r2SCAN+rVV10 predicts that TlPrP2Se6 [P21/c] has a ΔE(VB1–VB2) of 0.00 eV.
r2SCAN predicts that monoclinic MoZr5 [C2/m] has a single-crystal elastic constant C11 of 156 GPa, a single-crystal elastic constant C12 of 65.2 GPa, a single-crystal elastic constant C13 of 66.9 GPa, a single-crystal elastic constant C22 of 180 GPa, a single-crystal elastic constant C23 of 70.5 GPa and a single-crystal elastic constant C33 of 145 GPa.
r2SCAN predicts that Zr6AuIn [P4/mmm] has a CIELAB lightness L* of 82, a CIELAB a* of 0.00, a CIE b* of 8 and a CIELAB chroma C* of 8.
r2SCAN gives molybdenum on top of cadmium selenide (000-1) a specific interfacial energy of 1.11 J/m2.
HSE06 + spin-orbit coupling predicts that hole carriers in orthorhombic AuAg2PS4 [Fmm2] has a peak relaxation-time-normalized power factor at 300 K with S at least 100 μV K⁻¹ in absolute value of 14 ×10¹⁰ W/(m K² s).
r2SCAN gives ScInSe2 [Amm2] a B_0 of 52 GPa.
r2SCAN predicts that tetragonal AgCuPd [I4mm] (remark: metallic, and in good metals electrons carry most of the heat) has a bulk-to-shear modulus ratio of 3.63, a longitudinal sound velocity of 4.31 km/s, a shear sound velocity of 1.93 km/s, a mean sound speed of 2.18 km/s, a characteristic Debye temperature Θ of 266 K and a κ_L,min of 0.76 W/(m·K).
r2SCAN+rVV10 gives monoclinic Pd2NiSe6 [C2/m] an average interband ε₂ between 800 and 2500 nm of 21.
r2SCAN+rVV10 predicts that cubic lead sulfide (111) with a rhombohedral Bi2Te2S(0001) overlayer has a work of separation W_sep of 0.298 J/m2, a shortest film–substrate distance of 3.55 angstrom and an interface dipole potential step ΔV of 0.0699 eV.
r2SCAN+rVV10 predicts that trigonal GeAsTe3 [P-31m] has an average Bader volume of Ge of 19.9 Å3, an average Bader volume of As of 21.0 Å3 and an average Bader volume of Te of 37.1 Å3.
r2SCAN gives monoclinic Ga2SSe2 [Cc] a static dielectric constant of 10.1.
r2SCAN+rVV10 predicts that monoclinic ordered AgAlTe1.5Se0.5 [C2] has a density ρ of 5.29 g/cm3, a decomposition energy (negative if stable) of 15 meV atom⁻¹ and a cohesive energy of 3.46 eV atom⁻¹.
r2SCAN gives rhombohedral Al3Pt4Mn [R-3m] a CIELAB lightness L* of 78, a CIELAB a* of 7, a CIE b* of 13 and a CIELAB chroma C* of 15.
r2SCAN with HSE06 band edges gives Ir vacancy in Hf2RhIrAs2 [Pm] (site 1b at 0.69 0.5 0.56, in the growth that favours it most) a ΔH_f (E_F = E_VBM + E_g/2) of 0.96 eV.
vdW-DF3-opt2 predicts that orthorhombic Ge2Sb2O [Cmc2_1] (remark: doubtful: it relaxed to a cell whose proportions differ from the given one's by over 8%) has an electronic density of states near the Fermi level (within about 0.2 eV) of 0.195 states/eV per atom.
r2SCAN predicts that tetragonal Co2RhNb [P4/mmm] has a frequency of the lowest Γ-point optical mode (negative values denote imaginary frequencies) of 158.4 1/cm, a ρ_ph(300 K) in the ab plane of 10.36 μΩ-cm, a phonon-limited electrical resistivity ρ_c at 300 K of 9.837 μΩ-cm, an electron-phonon coupling constant λ of 0.211 and an electronic mean free path ℓ at 300 K of 12.22 nm.
r2SCAN with HSE06 band edges predicts that an oxygen vacancy in monoclinic Nb3CuO8 [P2_1/c] (site 4e at 0.15 0.07 0.45, in the growth that favours it most) (remark: further charges may be stable) has a ΔH_f (E_F = E_VBM + E_g/2) of 3.55 eV.
r2SCAN+rVV10 predicts that trigonal ZnPd2Y3 [P-3m1] has a formation energy per atom of -0.72 eV atom⁻¹.
r2SCAN gives monoclinic Sr4LaO10B3 [Cm] (remark: signs depend on the cell's orientation) a Pockels tensor component r33 (electronic part) of 0.32 pm/V, a Pockels tensor component r53 (electronic part) of 0.40 pm/V, a Pockels tensor component r62 (electronic part) of -0.74 pm/V, a Pockels tensor component r42 (electronic part) of -0.49 pm/V, a Pockels tensor component r21 (electronic part) of -0.75 pm/V and a Pockels tensor component r31 (electronic part) of 0.41 pm/V.
r2SCAN with HSE06 band edges predicts that Si on Ga's site in In3GaP4 [P-43m] (in the growth that favours it most) has a defect formation energy ΔH_D,q (q = +1, E_F = E_V) of -0.76 eV and a defect formation energy ΔH_D,q (q = 0, E_F = E_V) of 0.80 eV.
r2SCAN gives Cs2Rb2V2O7 [C2/m] a r2SCAN band gap without spin-orbit coupling of 3.93 eV.
r2SCAN gives FeZr2S4 [Cm] a Weiss constant θ of -76 K.
HSE06 gives rhombohedral ordered Sr0.5Ca0.5O [R-3m] (+1% biaxial strain in the (0001) plane) an atomic volume of 15.8 Å3/atom.
Experiment gives CoSbS (Pmn21) a volume of 17.15 Å³/atom (diffraction). r2SCAN gives orthorhombic cobalt antimony sulfide [Pca2_1] an atomic volume of 16.6 Å3/atom.
r2SCAN+rVV10 gives triclinic C18H20CuN4O6 [P-1] an atomic volume of 9.3 Å3/atom.
r2SCAN gives the tetragonal Pt11Zr9 (100) surface [I4/m] (Zr-terminated, with Zr and 2 Pt beneath) an electron work function of 3.56 eV.
r2SCAN+rVV10 with HSE06 band edges predicts that Pm-3m PrCd(110) on R-3m KNdTe2(10-14) (remark: this method failed a lab check: a barrier's change between two metals on one substrate; 4f levels left out) has an n-type Schottky barrier height of 0.203 eV and a p-type Schottky barrier height of 1.39 eV.
HSE06 gives monoclinic KAuS2O8 [C2/c] a clamped-ion dielectric permittivity ε(∞) of 2.96, a RI of 1.72, a Δn of 0.404, a sub-bandgap reflectance of 0.070 and a high-frequency polarizability α_∞ of 15.9 Å³ per formula unit.
r2SCAN+rVV10 gives hexagonal BiK2Rb4As [P-6m2] an absolute value of eQV_zz/h at the arsenic nucleus of 1.69 MHz and a highest As NQR frequency of 0.845 MHz.
r2SCAN predicts that monoclinic Ga2Sr2Ba3 [C2/m] has a formation energy per atom of -0.25 eV atom⁻¹.
LDA predicts that tetragonal AlZr2Cd [P4/mmm] has an atomic volume of 19.0 Å3/atom.
r2SCAN predicts that the orthorhombic TiGe (100) surface [Pnma] (Ge-terminated, with Ti beneath) has a surface formation energy of 2.12 J/m2.